{"formula": "Co₂MnSi(110) grown on Sb₂Se₃(100)", "xc": "r²SCAN+rVV10", "remark": "this method failed a lab check: work of separation", "work of separation W_sep [J/m^2]": 1.84}
{"formula": "SiAsH", "sg": "R3m, No. 160", "xc": "r²SCAN+D3(BJ)", "calculated minimum vertical band gap [eV]": 3.049}
{"formula": "MnIn₂SeS₃", "sg": "P1, No. 1", "xc": "r²SCAN+rVV10", "frequency of the highest phonon mode [cm⁻¹]": 339, "highest long-wavelength LO phonon frequency ωLO [cm⁻¹]": 339, "centroid of the phonon DOS [cm⁻¹]": 184, "first-moment Debye temperature [K]": 352, "maximum phonon gap width Δω_max [cm⁻¹]": 43, "zero-point vibrational energy [meV atom⁻¹]": 34.1}
{"formula": "Sr-ended SrHfO₃(010)–Cu(111) interface", "xc": "r²SCAN+rVV10 with HSE06 band edges", "Ec − EF at the interface [eV]": 2.53}
{"formula": "zircon-type LuVO4", "sg": "I41/amd", "case": "at 6 GPa", "xc": "HSEsol", "calculated E_gap [eV]": 4.47, "expt.": "LuVO4 (I41/amd) at ambient pressure: band gap = 3.76 eV (optical absorption)"}
{"formula": "Sr₆AlSb₂", "sg": "P-62m, No. 189", "xc": "r²SCAN+rVV10", "logarithmic derivative of the magnetic moment with respect to volume": 0.26, "bulk modulus under hydrostatic loading [GPa]": 29.1}
{"formula": "In₂CrNpO₈", "sg": "Cmmm, No. 65", "xc": "r²SCAN", "energy separation to the next valence band of the same spin [eV]": 0.40}
{"formula": "Lu₂O₃", "sg": "Pbcn, No. 60", "xc": "DD-r²SCANH", "calculated E_gap [eV]": 6.93, "expt.": "Lu2O3 (Ia-3): band gap = 5.5 eV (optical edge)"}
{"formula": "BaLa₂Sb₂", "sg": "P4/mbm, No. 127", "xc": "r²SCAN+rVV10", "DOS at the Fermi level (SOC included) [per eV per atom]": 0.76}
{"formula": "Li₂TaBiO₆", "sg": "R3, No. 146", "xc": "r²SCAN", "conduction-band effective mass [m_e]": 0.71}
{"formula": "CuPdSe₂Cl", "sg": "Pnma, No. 62", "case": "temperature: 300", "xc": "r²SCAN+rVV10", "lattice thermal conductivity κL in the c direction at 300 K from the phonon BTE with the r2SCAN functional [W/(m·K)]": 4.81}
{"formula": "NiTi martensite", "case": "+1.2% shear strain between [100] and [010]", "xc": "r²SCAN", "D(E) averaged from about 0.2 eV below to about 0.2 eV above EF [states/eV per atom]": 0.503, "⟨vF⟩ [10⁵ m/s]": 2.686, "strain energy Es [meV atom⁻¹]": 0.573, "shearing stress (τ) [GPa]": 1.117}
{"formula": "La₂Ru₂Sn", "sg": "C2/c, No. 15", "xc": "r²SCAN", "σ_abs/V for a small spherical nanoparticle in water at λ = 400–700 nm [μm²/μm³]": 12, "σ_abs/V for a small spherical nanoparticle in water at λ = 700–1350 nm [μm²/μm³]": 3.6}
{"formula": "Pd₆AgZn", "sg": "C2/m, No. 12", "xc": "r²SCAN", "incompressibility [GPa]": 165}
{"formula": "BaPdTeO6", "sg": "P312", "xc": "r²SCAN", "total (electronic + ionic) dielectric constant": 10.2}
{"formula": "CrAl", "sg": "P4/nmm", "xc": "SCAN+rVV10", "D(E) averaged from about 0.2 eV below to about 0.2 eV above EF [states/eV per atom]": 0.402, "⟨vF⟩ [10⁵ m/s]": 4.241}
{"formula": "Y₅Cu₂Au", "sg": "I4/mcm, No. 140", "xc": "r²SCAN", "Au local moment [Bohr magnetons]": 0.04}
{"formula": "bixbyite In2O3", "sg": "Ia-3", "case": "interstitial O", "xc": "HSE06", "zero-phonon transition energy for electron capture by the q = +1 defect [eV]": 1.65, "relaxation energy E_rel (electron capture, initial charge +1) [eV]": 1.46, "average phonon energy for electron capture in charge state +1 [meV]": 96, "lower-bound Huang-Rhys factor for capture of an electron by the defect with charge +1": 15.1, "classical energy barrier to non-radiative electron capture by the defect in charge state +1 [eV]": 0.01}
{"formula": "OsPS", "sg": "P2₁/c, No. 14", "xc": "r²SCAN", "total (electronic + ionic) dielectric constant": 20.9}
{"formula": "Cd7HgS8", "sg": "P3m1", "xc": "PBEsol", "remark": "doubtful", "average electronic part of the relative permittivity": 6.849, "Tr(κL)/3 at 300 K [W/(m·K)]": 4.546, "lattice thermal conductivity perpendicular to the c axis at 300 K [W/(m·K)]": 5.427, "lattice thermal conductivity κL along c at 300 K [W/(m·K)]": 2.785, "average lattice thermal conductivity of the isotopically pure crystal at 300 K [W/(m·K)]": 4.705, "static refractive index n(0) averaged over directions": 2.617}
{"formula": "Ba(NO3)Cl", "sg": "Pnma", "case": "(100) surface, ending in O over half a plane of N, 2 O, Cl and Ba", "xc": "r²SCAN", "occupied surface-state energy referenced to the valence band top [eV]": 0.73, "azimuthally averaged tensile surface stress [N/m]": 0.4}
{"formula": "β-AlIn0.5Ga0.5O3/β-Al0.25Ga1.75O3 on β-Al0.25Ga1.75O3(−201)", "xc": "a dielectric-dependent hybrid+SOC", "remark": "this method failed a lab check: barrier for holes", "valence band offset ΔEv (positive if lower in β-Al₀.₂₅Ga₁.₇₅O₃) [eV]": 0.275}
{"formula": "Na5AgBr6", "sg": "C2/m", "xc": "r²SCAN+rVV10", "formation energy per atom [eV per atom]": -1.57}
{"formula": "ScAgS2", "sg": "P-421m", "xc": "r²SCAN", "lowest ω_opt(Γ) (< 0 if imaginary) [cm⁻¹]": 42.14, "Tr(κL)/3 at 300 K [W/(m·K)]": 1.562, "lattice thermal conductivity perpendicular to the c axis at 300 K [W/(m·K)]": 1.480, "lattice thermal conductivity κL along c at 300 K [W/(m·K)]": 1.728, "average lattice thermal conductivity of the isotopically pure crystal at 300 K [W/(m·K)]": 1.566}
{"formula": "beta-Li₃PO₄", "case": "at 300 K", "xc": "r²SCAN", "a-axis phonon thermal conductivity κph [W/(m·K)]": 16, "lattice thermal conductivity along the b axis [W/(m·K)]": 13, "c-axis lattice thermal conductivity [W/(m·K)]": 21}
{"formula": "CuMg₉O₁₀", "sg": "C2/m, No. 12", "xc": "r²SCAN+U", "magnetization M [Bohr magnetons per atom]": 0.00}
{"formula": "Tl2AgBiF6", "sg": "C2/m", "xc": "r²SCAN shifted to the HSE06 gap", "RI at 589 nm (8° from the c axis)": 1.85, "refractive index along the b axis at 589 nm": 1.86, "refractive index nearly perpendicular to (100) at a wavelength of 589 nm": 1.87}
{"formula": "CaIn₂O₄", "sg": "Cmcm, No. 63", "xc": "HSE06", "calculated E_gap [eV]": 3.18, "expt.": "CaIn2O4 (Pnma): band gap = 3.2 eV (powder, approximate, RuO2-loaded photocatalyst)"}
{"formula": "WPdNi₄", "sg": "F-43m, No. 216", "xc": "r²SCAN", "lowest ω_opt(Γ) (< 0 if imaginary) [cm⁻¹]": 105.5}
{"formula": "PbO", "sg": "P6₃mc, No. 186", "xc": "rVV10", "average volume per atom [Å³ per atom]": 21.8, "expt.": "PbO (P4/nmm): volume = 19.83 Å³/atom (295 K, diffraction)"}
{"formula": "Ti₂TaSn", "sg": "P4/mmm, No. 123", "xc": "r²SCAN", "nearest-neighbour Ti–Ta distance [Å]": 2.82, "nearest-neighbour Ti–Sn distance [Å]": 2.92}
{"formula": "BaNb₇O₉(001) grown on RuAs₂(101)", "xc": "r²SCAN+rVV10", "remark": "this method failed a lab check: work of separation", "work of separation W_sep [J/m^2]": 1.20}